Computed values

Q: What does r²SCAN give for thallium bismuth disulfide (R-3m)?
A: The volume is 27.3 Å³/atom.
In the lab, it shows a volume of 26.59 Å³/atom (295 K, diffraction).

Q: What does PBEsol give for Hg5 S4 Te1 (I-4m2)?
A: The volume is 27.0 Å³/atom.

Task: estimate the r²SCAN+rVV10 result for Th4AsSe2S (P2/m).
Answer: volume 25.6 Å³/atom

Task: estimate the PBEsol result for Nb2 O10 P1 Ta1 (Cm) (at a pressure of 8 GPa).
Answer: volume 11.2 Å³/atom

Task: estimate the r²SCAN result for Co1 Pt2 Si3 Ti3 (P3m1) ((0001)-plane biaxial strain: -1%).
Answer: volume 16.1 Å³/atom

Q: What does PBEsol give for Al5 Co2 Pt2 Ru1 (Amm2)?
A: The volume is 12.9 Å³/atom.

Q: What does PET-MAD-S 1.6 (machine-learned potential) give for CsRbCd2P2 (P4mm)?
A: The volume is 28.8 Å³/atom.

Task: estimate the HSEsol result for H1 Mg1 P1 Ra1 (P3m1) ((0001)-plane biaxial strain: -0.5%).
Answer: volume 21.8 Å³/atom

Q: What does r²SCAN give for Al7 As1 N3 P3 (Imm2)?
A: The volume is 15.7 Å³/atom.

Task: estimate the r²SCAN result for SrBOF3 (P21/c).
Answer: volume 11.6 Å³/atom

Q: What does r²SCAN+rVV10 give for Pd1 Sb1 Te3 (C2/m)?
A: The volume is 28.0 Å³/atom.

Q: What does r²SCAN+rVV10 give for TiTe2 (R-3m)?
A: The volume is 28.3 Å³/atom.
As measured, TiTe2 (P-3m1) has a volume of 26.76 Å³/atom (diffraction).

Q: What does HSE06 give for Cd1 Sb2 Sr2 (Cmc21)?
A: The volume is 34.1 Å³/atom.

Task: estimate the r²SCAN result for Ir2 Mn1 Zr3 (Cmmm).
Answer: volume 18.0 Å³/atom

Q: What does r²SCAN+U give for Co3 Ni2 O16 Te3 (Cm)?
A: The volume is 11.4 Å³/atom.

Task: estimate the r²SCAN+rVV10 result for paraelectric antimony sulfide iodide.
Answer: volume 30.1 Å³/atom
Experiment gives it a volume of 29.49 Å³/atom (diffraction).

Q: What does HSE06 give for F1 H1 La2 Se2 (P-6m2)?
A: The volume is 20.4 Å³/atom.

Q: What does r²SCAN+rVV10 give for Ca1 Mg1 Te2 (R-3m)?
A: The volume is 28.9 Å³/atom.

Task: estimate the r²SCAN+rVV10 result for Ag1 Ba1 Sb1 Se3 (C2/c).
Answer: volume 29.2 Å³/atom

Task: estimate the r²SCAN result for Ca4 Sr1 Zn2 (P21/m).
Answer: volume 34.6 Å³/atom

Q: What does r²SCAN give for Hf2CoN (Cmcm) (-2.4% uniaxial strain along [010])?
A: The volume is 13.7 Å³/atom.

Q: What does PET-OMat-S (machine-learned potential) give for As4 Cr1 Fe2 Mo1 (Pm)?
A: The volume is 15.0 Å³/atom.

Task: estimate the rMS-RPBEl result for Ir1 Nb5 (P2/m).
Answer: volume 17.1 Å³/atom

Task: estimate the rev-vdW-DF2 result for Sb3 Sc1 Se4 Te2 (Cm).
Answer: volume 28.6 Å³/atom

Q: What does r²SCAN give for La6 Ni1 Ru2 (C2/m)?
A: The volume is 31.4 Å³/atom.

Q: What does r²SCAN+rVV10 give for Mo3PN4 (R3m)?
A: The volume is 10.4 Å³/atom.

Q: What does r²SCAN give for Mn3Fe3Co2Ni4 (P4/mmm)?
A: The volume is 11.9 Å³/atom.

Q: What does WC give for rock-salt tin(II) sulfide?
A: The volume is 23.7 Å³/atom.
In the lab, it shows a volume of 24.39 Å³/atom (diffraction).

Q: What does r²SCAN+rVV10 give for Bi2 Co1 Rh1 (P-3m1)?
A: The volume is 20.5 Å³/atom.

Q: What does r²SCAN give for MgCo3Zn2 (C2/m)?
A: The volume is 13.4 Å³/atom.

Q: What does r²SCAN give for As2 Ce1 O2 Y1 Zn2 (P4mm)?
A: The volume is 17.8 Å³/atom.

Q: What does mBEEF give for L12 titanium trialuminide (uniaxial strain ∥ [110]: -2%)?
A: The volume is 15.2 Å³/atom.